Computed values

Formula; Symmetry; Case; Functional; Remark; Result; experiment
monoclinic Zn5Ni2Sc4; P2/m; -; DFT-r2SCAN; -; ρλ along the worst axis 19.8 ×10⁻¹⁶ Ω m²; -
cubic SnPtTe; P2_13; -; DFT-r2SCAN; signs depend on the cell's orientation; e14 0.09 C/m2; -
trigonal BeZnSe2; P3m1; -; DFT-r2SCAN; -; "Be–Se nearest-neighbor distance 2.23 Å; Zn–Se nearest-neighbor distance 2.40 Å"; -
tetragonal Pd2TiSr; P4/mmm; -; DFT-r2SCAN; -; incompressibility 85 GPa; -
tetragonal BaSe3; P-42_1m; holes; HSE06 + SOC; -; "Seebeck coefficient at 900 K and a carrier concentration of 1e+18 cm⁻³ 815 μV K⁻¹; Seebeck coefficient at 900 K and a carrier concentration of 1e+19 cm⁻³ 617 μV K⁻¹; Seebeck coefficient at 900 K and a carrier concentration of 1e+20 cm⁻³ 419 μV K⁻¹; Seebeck coefficient at 900 K and a carrier concentration of 1e+21 cm⁻³ 224 μV K⁻¹"; -
orthorhombic InAg3Ba3; Cmcm; -; DFT-r2SCAN; -; "spectral width of the hyperbolic regime 0.00 eV; average interband ε₂ between 800 and 2500 nm 35"; -
cubic ScTlFr2Br6; Fm-3m; -; r2SCAN+rVV10; -; "calculated smallest direct gap 3.19 eV; calculated E_gap with SO coupling 3.11 eV; calculated E_g^dir (with SOC) 3.11 eV"; -
orthorhombic Mo3NaO8; Amm2; -; DFT-r2SCAN; -; "polarization-dependent reflectance difference (633 nm) 41 points; mean imaginary relative permittivity ε″ due to interband transitions in the 800–2500 nm range 13.7; volume-normalized absorption cross-section of a small spherical particle in water, averaged over λ = 700–1350 nm 9.6 μm² per μm³; volume-normalized absorption cross-section of a small spherical particle in water, averaged over λ = 400–700 nm 34.4 μm² per μm³"; -
NaInO2; R-3m; -2.4% uniaxial strain along [1-100]; TPSS; -; calculated energy gap 2.19 eV; unstrained NaInO2 (R-3m): band gap 3.9 eV (powder)
TaIr; P4/mmm; +1.5% uniaxial strain along [100], other dimensions held; PET-OMAD-S (machine-learned potential); without LO-TO splitting; top zone-centre optical mode 178 1/cm; -
rhabdophane-type LaPO4 (11-20) surface; -; a half-occupied layer of O termination above a half-occupied layer of O, a half-occupied layer of La2P2, a half-occupied layer of O, 2 O, a half-occupied layer of O and LaP; DFT-r2SCAN; -; "offset of occupied surface levels above the VB edge 0.42 eV; offset of the empty surface band minimum below the bulk CBM 0.28 eV; direction-averaged surface stress (tensile positive) 1.2 N/m"; -
monoclinic Pb2SiSe4; P2_1/c; -; r2SCAN+rVV10; -; V/N 28.4 Å³ per atom; volume 27.97 Å³/atom (diffraction)
Mg2TaWO6; R3; -; DFT-HSE06; -; calculated energy gap 2.38 eV; -
monoclinic Mn2LaCaO6; P2_1/m; -; DFT-HSE06; -; calculated E_g (one spin channel) 4.38 eV; -
trigonal Ca3TeS2; P-3m1; -; r2SCAN + SOC; -; undoped Seebeck coefficient α at 900 K (scattering rate ∝ DOS) -67 μV K⁻¹; -
rhombohedral Sc2PS; R-3m; -; DFT-r2SCAN; -; line resistivity at 8 nm linewidth and 300 K (square cross-section, r2SCAN) 31.5 micro-ohm cm; -